Q: What does GGA-PBEsol give for Fe5Pt4Mn (Pmmm) (remark: doubtful)?
A: The D(E) averaged from about 0.2 eV below to about 0.2 eV above E$_F$ is 1.175 states/eV per atom.

Task: estimate the r²SCAN result for Mo$_3$Y$_2$O$_{12}$ (C2/c, monoclinic).
Answer: bulk elastic modulus 79 GPa

Q: What does r²SCAN+rVV10 give for TiBa$_2$As$_3$ (Cmcm, orthorhombic)?
A: The PDOS(E$_F$) of barium 5d orbitals per eV per atom of Ba is 0.11, the PDOS(E$_F$) of titanium 3d orbitals per eV per atom of Ti is 1.01, the PDOS(E$_F$) of arsenic 4s orbitals per eV per atom of As is 0.006 and the PDOS(E$_F$) of arsenic 4p orbitals per eV per atom of As is 0.12.

Q: What does r²SCAN+U shifted to the HSE06 gap give for Ag$_2$MnFe$_2$P$_3$O$_{12}$ (C2/c, monoclinic)?
A: The n (λ = 589 nm, E at 11° to b) is 1.61, the principal index of refraction at λ = 589 nm with vibration direction 21° from c is 1.70 and the RI at 589 nm (vibration direction 41° from a) is 1.93.

Q: What does r²SCAN+U+rVV10 give for FeMnCl$_6$ (C2/m, monoclinic)?
A: The net magnetization is 0.12 μB per atom.

Task: estimate the r²SCAN result for Mn$_3$O$_2$Se (C2/c, monoclinic).
Answer: crystal density 4.87 g/cm³, energy relative to the most stable decomposition products 78 meV atom⁻¹ and E$_{coh}$ per atom 4.49 eV atom⁻¹

Task: estimate the vdW-DF-cx result for Ge₂SSeTe₂ (No. 156).
Answer: calculated band-gap energy 0.00 eV

Q: What does r²SCAN give for Zn$_2$OS (I$\bar{4}$2d, tetragonal)?
A: The m*$_{DOS}$ (electrons) is 0.19 m_e, the effective density of states at the conduction band edge at room temperature is 2.1e+18 cm^-3, the energy distance from the lowest conduction band to the next is 2.36 eV, the hole mass is 1.3 m_e, the m$_h$* (DOS) is 1.6 m_e and the effective density of states in the valence band at room temperature is 5.1e+19 cm^-3.

Task: estimate the r²SCAN result for W$_4$V$_2$Ta$_3$ (P$\bar{3}$m1, trigonal).
Answer: bulk elastic modulus 242 GPa

Task: estimate the r²SCAN+rVV10 result for monolayer arsenene on Au(111).
Answer: unrelaxed work of adhesion 0.913 J/m^2, interlayer distance 2.54 angstrom, contact work function 5.16 eV and E$_{vac}$(with sheet) − E$_{vac}$(without sheet) -0.794 eV

Q: What does HSEsol give for the (11$\bar{2}$0) alpha-Fe$_2$O$_3$ surface (R$\bar{3}$c, rhombohedral) (4.7 Å film)?
A: The net magnetization is 1.60 μB per atom.

Task: estimate the HSE result for Ga4As4H4ICl3 (Pm).
Answer: calculated band-gap energy 1.65 eV

Q: What does r²SCAN give for Ir$_2$SrGeAs (I4mm, tetragonal)?
A: The intraband plasma frequency is 3.57 eV, the r.m.s. Fermi speed is 5.30 ×10⁵ m/s, the bulk resistivity × electron mean free path is 21.3 ×10⁻¹⁶ Ω m², the minimum plasma energy ħω_p is 3.37 eV, the ħω_p (max) is 3.66 eV and the ρ$_{0λ}$ along the best axis is 20.8 ×10⁻¹⁶ Ω m².

Task: estimate the r²SCAN with hybrid band edges result for the La$_{0.9}$Si$_{0.1}$O$_{1.55}$/GaN insulator-semiconductor interface (remark: a learned potential made the glass; this method failed a lab check: barrier for electrons).
Answer: ΔE$_c$ (La$_{0.9}$Si$_{0.1}$O$_{1.55}$ relative to GaN) 2.07 eV

Task: estimate the r²SCAN with HSE06 band edges result for Cl on O's site in clinopyroxene ZnSiO3 (C2/c) (site 8f at 0.12 0.26 0.13).
Answer: emission linewidth at room temperature for hole capture by the 0 charge state 0.72 eV

Task: estimate the r²SCAN result for GaPdLiF$_6$ (P$\bar{3}$1c, trigonal).
Answer: electron effective mass m* 31.00 m_e

Task: estimate the GGA-PBEsol result for a neutral Nb-on-Ta antisite (next to 8 Ta) in Ta8Nb (I4/mmm) (27-atom cell).
Answer: D(E) averaged from about 0.4 eV below to about 0.4 eV above E$_F$ 1.318 states/eV per atom

Task: estimate the LDA (VWN) result for Au$_5$YAs (P4/mmm, tetragonal) (on the lattice of YPt5As).
Answer: D(E) averaged from about 0.2 eV below to about 0.2 eV above E$_F$ 0.410 states/eV per atom

Task: estimate the r²SCAN+U shifted to the HSE06 gap result for ZnCr$_2$P$_2$O$_8$ (C2/c, monoclinic).
Answer: lowest photon energy with direct absorption coefficient α$_{dir}$ ≥ 1 μm⁻¹ 4.84 eV, calculated E$_{onset}$ − E$_g$ 1.43 eV, lowest photon energy with direct absorption coefficient α$_{dir}$ ≥ 10 μm⁻¹ 6.56 eV, direct optical absorption coefficient α at λ = 589 nm 0.00 per μm and ideal solar cell efficiency for a 0.5 μm thick absorber with direct absorption only 0.1 %

Q: What does r²SCAN give for MoVTi$_8$ (P4/m, tetragonal) (1 + 1 superlattice)?
A: The D(E) averaged from about 0.4 eV below to about 0.4 eV above E$_F$ is 1.656 states/eV per atom.

Task: estimate the PET-OMAD-S (machine-learned potential) result for Hg$_2$Sn$_2$SeTe$_3$ (I4/mmm, tetragonal).
Answer: frequency of the lowest Γ-point optical mode (negative values denote imaginary frequencies) -53.18 cm-1

Q: What does r²SCAN+U give for FeYO$_3$ (R$\bar{3}$c, rhombohedral)?
A: The energy above the convex hull is 74 meV atom⁻¹ and the crystal density is 5.65 g/cm³.
Experiment gives FeYO3 (perovskite, Pnma) a density of 5.667 g/cm³ (from unit-cell volume).

Task: estimate the DD-RSH-CAM with spin-orbit coupling result for TaCaO$_2$N (Pmc2$_1$, orthorhombic) (on the r2SCAN structure).
Answer: calculated band-gap energy 3.08 eV
In the lab, TaCaO2N (orthorhombic perovskite, Pnma) shows a band gap of 2.4 eV (powder, diffuse reflectance).

Q: What does HSE give for SnAuYTe$_3$ (P2$_1$/m, monoclinic)?
A: The calculated E$_g$^dir is 1.13 eV, the calculated band-gap energy (incl. SOC) is 0.82 eV and the calculated minimum direct band gap with spin-orbit coupling is 1.02 eV.

Q: What does r²SCAN give for the (0001) surface of AgCu3O2 (R-3m) (ending in O over AgCu3)?
A: The specific surface energy is 0.36 J/m^2.

Q: What does r²SCAN give for the (103) surface of La2Mn2O3Se2 (I4/mmm) (ending in half a plane of MnO over Se)?
A: The calculated electronic band gap of the surface is 1.20 eV.

Q: What does rVV10 give for TaBTe (R$\bar{3}$m, rhombohedral)?
A: The frequency of the lowest Γ-point optical mode (negative values denote imaginary frequencies) is 72.55 cm-1.

Task: estimate the r²SCAN result for AgRhLa$_4$ (F$\bar{4}$3m, cubic).
Answer: electron population outside the atomic regions per formula unit 0.04

Task: estimate the r²SCAN result for the (110) Zr$_3$Sb surface (I$\bar{4}$, tetragonal) (terminated by Zr over Zr and ZrSb).
Answer: specific surface energy 1.45 J/m^2

Task: estimate the r²SCAN result for MoCdN$_2$ (P6$_3$mc, hexagonal).
Answer: frequency of the lowest Γ-point optical mode (negative values denote imaginary frequencies) 33.44 cm-1

Task: estimate the GGA-PBEsol result for AuCeGe (P6$_3$mc, hexagonal).
Answer: net magnetization 0.33 μB per atom

Task: estimate the HSE result for AuCu4Sn (F-43m).
Answer: D(E) averaged from about 0.2 eV below to about 0.2 eV above E$_F$ 0.312 states/eV per atom